Calculated properties

According to GFN1-xTB (tight binding), Pb4SnTe5 [I4/mmm] has a minimum optical phonon frequency ω_min at the Γ point (imaginary modes negative) of 21.59 cm^-1.
According to DFT-HSE06, CsTlThCl6 [P-31c] has a calculated band gap of 4.92 eV.
According to DFT-HSE06, CdBe2Te3 [Cc] has a volume per atom of 26.0 Å³ per atom.
At the DFT-r2SCAN level, the (001) surface of CoP2 [P21/c] (ending in P over P and Co) shows a calculated forbidden gap width at the crystal surface of 0.00 eV.
At the DFT-r2SCAN level, Ca8In2Ga [C2/m] shows a shear modulus of 19.7 GPa, an E-modulus of 47.7 GPa, a Poisson's ratio of 0.21, a ρ of 2.87 g cm⁻³, a bulk modulus under hydrostatic loading of 27.2 GPa and an elastic anisotropy index Aᵁ of 0.61.
According to DFT-r2SCAN, WC-type niobium(III) nitride (for T = 300 K) (remark: metallic, and in good metals electrons carry most of the heat; the lattice part leaves out scattering by electrons, so may be too high) has a PBEsol Wiedemann-Franz electronic thermal conductivity κ_el at 300 K of 24 W/m·K, a phononic part of the thermal conductivity of 180 W/m·K, an isotopically pure κ_ph of 180 W/m·K, a phonon thermal conductivity κ_ph in grains of size 100 nm of 56 W/m·K, a lattice contribution to the thermal diffusivity of 66 mm²/s, a volumetric specific heat at constant volume of 2.79 MJ/(m³ K) and an anharmonic phonon linewidth as a percentage of phonon frequency (weighted by heat capacity) of 0.20. Experimentally, NbN (cubic, Fm-3m) has a thermal conductivity of 4.3 W/(m K).
At the r²SCAN+rVV10 with HSE06 band edges level, zirconium triselenide monolayer on a silver(111) electrode (remark: the sheet didn't stay whole; this method failed a lab check: a barrier's change between two contacts, against spectra) shows a φ_Bn of 0.32 eV and a φ_Bp of 0.904 eV.
According to DFT-PBEsol, a (100) film of YInGaN3 (about 11 Å thick (on the ordered crystal's own axes), with Sb for the outermost N) has an ionization potential (IP) of 4.19 eV.
According to r²SCAN+rVV10, the Sc2NiGe6 (001) surface [Cmce] (spin-paired calculation) has a surface formation energy of 1.34 J/m².
At the DFT-r2SCAN level, V6Cr5Si [Immm] shows a formation energy per atom of -0.10 eV/atom.
According to DD-r²SCANH, BeCo2O4 [Pnma] has a difference between the lowest direct and fundamental band gaps (E_dir − E_g) in DD-r2SCANH of 0.09 eV.
At the r²SCAN+rVV10 level, the ZnBe2Te3 (010) surface [Cc] shows a surface formation energy of 0.52 J/m².
At the DFT-r2SCAN level, a C(Al)-v(Al) pair in corundum (aluminum(III) oxide) (remark: C_Al–v_Al(-4) may not be converged; C_Al–v_Al(-5) may not be converged) shows a (-4/-5) CTL above the VBM of 6.17 eV.
According to r²SCAN+rVV10, C10H6F4I2N2S [P-1] has an electron effective mass m_n* (density of states) of 3.0 m₀, a CB effective density of states at 300 K of 1.3e+20 per cm³, an energy offset of the second conduction band from the first of 0.37 eV, an effective mass of holes of 5.4 m₀, a valence band DOS mass of 4.0 m₀ and a 300 K effective density of valence-band states N_V of 2e+20 per cm³.
According to DFT-r2SCAN, RhIr2Al8 [Immm] has a calculated band gap of 0.00 eV.
At the DFT-r2SCAN level, HfTi3P4 [P3m1] shows a magnetization M of 0.00 μB per atom.
At the r²SCAN+rVV10 level, the trigonal silica(10-10)/aluminum nitride (11-20) interface shows a shortest nearest-neighbor distance across the interface of 1.74 Å.
At the r²SCAN shifted to the HSE06 gap level, AgAsO3 [R-3] shows a refractive index at 589 nm (E ⊥ c) of 2.08 and a refractive index n_c at 589 nm of 2.11.
According to r²SCAN with HSE06 band edges, Hf2RuPdBi2 [I-42d] has a p-type pinning level above the valence band edge of 0.44 eV and an E_C − E_F at the n-type dopability limit of -0.26 eV.
At the DFT-r2SCAN level, sodium pentafluoroantimonate (Na2SbF5) [P212121] shows an energy above the hull (EAH) of 0.0 meV atom⁻¹, an E_coh of 3.91 eV/atom, a ρ of 3.59 g cm⁻³ and a SOC-corrected formation energy of -2.770 eV/atom. Measurements on it find a density of 3.541 g/cm³ (orthorhombic, X-ray).
At the EV93 level, the GaAl2As2Sb (010) surface [Imm2] (6.2 Å thick film) shows a surface electron affinity of 4.38 eV.
At the DFT-r2SCAN level, Ag3Au2In [C2/c] shows a 5p-projected electron count per In site in the occupied bands of 2.5 and a barycentre of the filled part of the In 5p band referenced to the Fermi energy of -3.60 eV.
According to r²SCAN+U, TlNi3O6 [C2/m] has an electric field gradient V_zz at Tl of -38.4 ×10²¹ V/m² and a Tl quadrupolar asymmetry parameter η_Q of 0.50.
At the r²SCAN with HSE06 band edges level, a BaSi6/gallium nitride (10-10) stack (remark: this method failed its lab check) shows a φ_Bn of 0.53 eV and a φ_Bp of 2.63 eV.
At the r²SCAN+D3(BJ) level, elemental chlorine (Cl) [P21/c] shows a volume per atom of 27.1 Å³ per atom. In experiments on Cl (Cmce), the volume is 29.12 Å³/atom (160 K, diffraction).
At the r²SCAN+rVV10 level, the Mo3Ge(110)/silver aluminum telluride (110) interface shows a shortest nearest-neighbor distance across the interface of 2.62 Å and an interfacial dipole of -0.43 eV.
According to r²SCAN with HSE06 band edges, v(Ta) in La2Ta3O8S2 [Pnnm] (reduced coordinates (0, 0, 0.29), position 4e) (remark: Its formation energy is below zero at every Fermi level, so either the crystal takes up this defect in bulk, or a competing phase that would limit it isn't listed) has a (+1/0) CTL above the VBM of 0.65 eV, a (+1/0) CTL below the CBM of 1.15 eV, a (-2/-3) CTL above the VBM of 1.19 eV and a (-2/-3) CTL below the CBM of 0.61 eV.
According to DFT-r2SCAN, SmMn6Ge6 [P6/mmm] has an electric field gradient V_zz at Mn of -3.93 ×10²¹ V/m², a Mn quadrupolar asymmetry parameter η_Q of 0.72, a modulus of the manganese nuclear quadrupole coupling e²Qq/h of 31.4 MHz and a highest nuclear quadrupole resonance frequency of manganese of 8.69 MHz.
According to r²SCAN+rVV10, C6H10NNaO9S [P-1] has a calculated smallest direct gap of 2.54 eV.
At the r²SCAN+rVV10 level, AgCuHgSiS4 [I-4] shows a shear modulus of 20 GPa and an E-modulus of 56 GPa.
At the DFT-PBEsol level, zirconium orthogermanate (ZrGeO4) [Cmmm] (+1.6% biaxial strain in (010), no Poisson relaxation) shows an elastic strain energy of 10.91 meV atom⁻¹ and a ⟨σ_∥⟩ (tension positive) of 9.793 GPa.
According to DFT-r2SCAN, MoCu3 [Pmmm] (remark: without LO-TO splitting) has a highest optical phonon frequency at Γ of 246 cm^-1.